Calculated properties

Q: What does PBE give for CrB-type NbB?
A: The density of states within about 0.2 eV of the Fermi energy is 0.235 states/eV per atom and the mean magnitude of the group velocity on the Fermi surface is 5.953 10⁵ m/s.

Q: What does r2SCAN+rVV10 give for a sheet of CrSiTe3 in R-3 (1 layer)?
A: The cleaving energy is 0.3 J m-2.

Task: estimate the r2SCAN+rVV10 result for Sn1 Te1 in #194.
Answer: net magnetic moment μ 0.0 μB/atom

Task: estimate the r2SCAN+rVV10 result for Ac1 Br3 in #176.
Answer: compression modulus 30 GPa

Q: What does r2SCAN+rVV10 give for O4 P1 Tl3 in #173?
A: The crystal density is 7.91 g/cc, the formation energy ΔEcp relative to the most competing phases is -184 meV atom⁻¹ and the cohesive energy is 4.45 eV/atom.

Q: What does PBE give for perovskite KMgF₃?
A: The longitudinal sound velocity vl (polycrystalline) is 6.421 km s⁻¹, the polycrystalline shear wave velocity is 3.784 km s⁻¹ and the θD from the mean sound velocity is 527.0 K.
Measurements on KMgF3 (Pm-3m) find a longitudinal speed of sound of 6.669 km/s (perovskite, single crystal, 293 K, Hill average of single-crystal constants, ultrasonic pulse), a transverse speed of sound of 3.938 km/s (cubic perovskite, 298 K, Hill average of single-crystal elastic constants, ultrasonic pulse) and a Debye temperature of 547 K (295 K, from elastic constants, from the room-temperature average sound velocity listed by Poirier).

Q: What does r2SCAN+U give for Fe1 O4 P1 in #7?
A: The cell volume per atom is 16 Å³/atom.
Experiment gives Fe1 O4 P1 (P3121) a volume of 13.66 Å³/atom (293 K, diffraction).

Task: estimate the HSE06@PBE result for Cs2SrPbCl6 in P4/mmm.
Answer: calculated minimum direct band gap 3.482 eV

Task: estimate the r2SCAN result for IrO2 in P42/mnm.
Answer: cell volume per atom 11 Å³/atom
Experimentally, it has a volume of 10.68 Å³/atom (diffraction).

Task: estimate the LDA result for Ge1 Pb1 in #216 (remark: without LO-TO splitting).
Answer: ω_max(Γ) 194 cm-1

Task: estimate the PBEsol result for Ge1 Pt1 Zr1 in #216.
Answer: lattice parameter along the a axis 6.133 Å, crystal density 10.33 g/cc, avg. NN distance rNN 2.656 Å, minimum distance from Ge to its nearest neighbors 2.656 Å and distance from germanium to the furthest atom in its first coordination sphere 2.656 Å

Task: estimate the LDA result for Sr in Fm-3m.
Answer: cell volume per atom 49 Å³/atom
In the lab, it shows a volume of 56.32 Å³/atom (diffraction).

Task: estimate the r2SCAN+rVV10 result for V3O6(AsO4) in P-4m2.
Answer: crystal density 3.73 g/cc, formation energy ΔEcp relative to the most competing phases 14 meV atom⁻¹ and cohesive energy 5.50 eV/atom

Task: estimate the PBEsol result for InGa2Al3P6 in P31m.
Answer: cell volume per atom 21 Å³/atom

Task: estimate the PW91 result for Al1 N2 Sc1 in #156 (biaxial ε∥ = +2.4%, (0001) plane).
Answer: cell volume per atom 13 Å³/atom

Task: estimate the r2SCAN result for Al2 Mo3 Ti3 in #155.
Answer: softest optical mode frequency at q = 0 (negative if unstable) 102.0 cm-1

Task: estimate the r2SCAN result for LiLu2In in Fm-3m.
Answer: compression modulus 56 GPa

Task: estimate the vdW-DF-cx result for antiperovskite Ca₃NBi in #221 (at the lattice parameters of Ca₃NSb).
Answer: calculated bandgap energy 0.3 eV

Q: What does PET-OMAD-S (machine-learned potential) give for CsCl-type MgRh?
A: The compression modulus is 122 GPa.

Task: estimate the r2SCAN+rVV10 result for Cs1 Cu3 S4 Zr1 in #20.
Answer: net magnetic moment μ 0.0 μB/atom

Task: estimate the PBEsol result for a (112̄0)-oriented As1 P1 surface in #160 (film thickness 21.8 Å).
Answer: surface energy γ 0.8 J m-2

Task: estimate the r2SCAN+rVV10 result for As1 Ir1 S1 in #31.
Answer: calculated smallest valence-to-conduction band separation at the same k-point 2.03 eV

Task: estimate the r2SCAN result for Ag1 As3 P1 Sn5 in #160.
Answer: width of the spectral range with hyperbolic behavior 0.00 eV, chroma √(a*² + b*²) 3, color coordinate L* 88, colour coordinate a* 0.00, b* (yellowness/blueness) -3 and lowest of the three principal plasma energies 4.78 eV

Q: What does PBE give for rock-salt AgBr in #225?
A: The calculated bandgap energy is 0.7 eV.
As measured, AgBr (Fm-3m) has a band gap of 2.7 eV (indirect).

Q: What does r2SCAN give for K2 Nb2 O12 Si3 in #15?
A: The crystal density is 3.37 g/cc, the formation energy ΔEcp relative to the most competing phases is 69 meV atom⁻¹ and the cohesive energy is 6.15 eV/atom.

Q: What does r2SCAN give for Cs3ThO3I in P63/m?
A: The net magnetic moment μ is 0.0 μB/atom.

Q: What does mBJ give for w-BN (biaxial ε∥ = +0.8%, (112̄0) plane)?
A: The hole eff. mass (directional harmonic avg.) is 0.709 m_e.

Q: What does PBE give for TaNb3 in P4/mmm (on the lattice of TaMo3)?
A: The density of states within about 0.2 eV of the Fermi energy is 1.294 states/eV per atom and the mean magnitude of the group velocity on the Fermi surface is 5.218 10⁵ m/s.

Q: What does PBEsol give for SrCuAs in P63/mmc (compare: mixture)?
A: The V_PBEsol is 21.64 Å³/atom and the PBEsol formation energy is -0.815 eV/atom.

Q: What does PBE give for a (101̄1)-oriented Li1 Pd1 surface in #187?
A: The surface energy γ is 1.1 J m-2.

Q: What does r2SCAN+rVV10 give for B1 Sb3 Ti3 Zr2 in #193?
A: The net magnetic moment μ is 0.0 μB/atom.

Task: estimate the r2SCAN result for CaGa in Cmcm.
Answer: crystal density 3.54 g/cc, formation energy ΔEcp relative to the most competing phases -4 meV atom⁻¹, cohesive energy 3.00 eV/atom and density of states at the Fermi level 0.44 per eV per atom